Calculated properties

## orthorhombic NbMo5 (Cmmm)
r2SCAN results
theoretical bandgap energy: 0.00 eV

## orthorhombic MnAl (manganese aluminum) (Pmma)
r2SCAN results
theoretical bandgap energy: 0.00 eV

## rhombohedral Pb2ScNbO6 (PSN) (R3)
HSE06 results
theoretical bandgap energy: 4.04 eV
experiment: Pb2ScNbO6 (alloy, Pm-3m): band gap = 3.2 eV (optical absorption edge)

## monoclinic Ba6BiSb2P (P2_1/c)
HSE06 results
theoretical bandgap energy: 1.20 eV

## tetragonal FrZn4P3 (P4/mmm)
r2SCAN results
theoretical bandgap energy: 0.35 eV

## tetragonal Zr3Ti2Zn(110) surface (P4/mmm), 4.3 Å film
PBEsol results
theoretical bandgap energy: 0.00 eV

## rhombohedral ScAsTe3 (R3m)
HSE06+D3 results
theoretical bandgap energy: 0.84 eV

## monoclinic NaSr4F10 (C2/m)
r2SCAN results
theoretical bandgap energy: 1.75 eV

## α-SnS (Pnma)
HSE06 with spin-orbit coupling results
theoretical bandgap energy: 1.16 eV
experiment: band gap = 1.07 eV (orthorhombic, ceramic)

## orthorhombic Sr2CdSbP (Cmc2_1)
HSE06 results
theoretical bandgap energy: 1.03 eV

## Y2Pt3Zn (R-3m)
PBEsol results
theoretical bandgap energy: 0.00 eV

## cubic HfFeRuSn (F-43m)
HSE06 results
theoretical bandgap energy: 0.35 eV

## MgScAl6 (P4/mmm), +1% biaxial strain in the (001) plane, other dimensions held
revTPSS results
theoretical bandgap energy: 0.00 eV

## NbSiAs (P4/nmm), -2% biaxial strain in the (110) plane
HSE06 results
theoretical bandgap energy: 0.00 eV
experiment: unstrained NbSiAs (P4/nmm): band gap = 0 eV (a metal, no gap)

## orthorhombic Sr3In2Sn9 (Immm)
r2SCAN results
theoretical bandgap energy: 0.00 eV

## orthorhombic TiTaMo4 (Cmmm)
HSE12s results
theoretical bandgap energy: 0.00 eV

## monoclinic Sc2Ti4Sn3N3 (C2/c)
r2SCAN results
theoretical bandgap energy: 0.00 eV

## orthorhombic Y2Zn3 (Immm)
r2SCAN results
theoretical bandgap energy: 0.00 eV

## triclinic K2Cu3Ge5O14 (P-1)
r²SCAN+U results
theoretical bandgap energy: 2.31 eV

## cubic AlTe (aluminium monotelluride) (Fm-3m), -0.75% uniaxial strain along [001]
LDA results
theoretical bandgap energy: 0.00 eV

## trigonal Al2Te3 (aluminium telluride) (P3m1)
DD-RSH-CAM results
theoretical bandgap energy: 1.16 eV
experiment: Al2Te3 (phase not stated): band gap = 2.4 eV

## CaCu2ZnAl (Imm2)
r2SCAN results
theoretical bandgap energy: 0.00 eV

## tetragonal Ba11Os4O24 (I4_1/a)
HSE06 results
theoretical bandgap energy: 1.33 eV

## rhombohedral MgTiN2 (R-3m)
DD-r²SCANH results
theoretical bandgap energy: 1.24 eV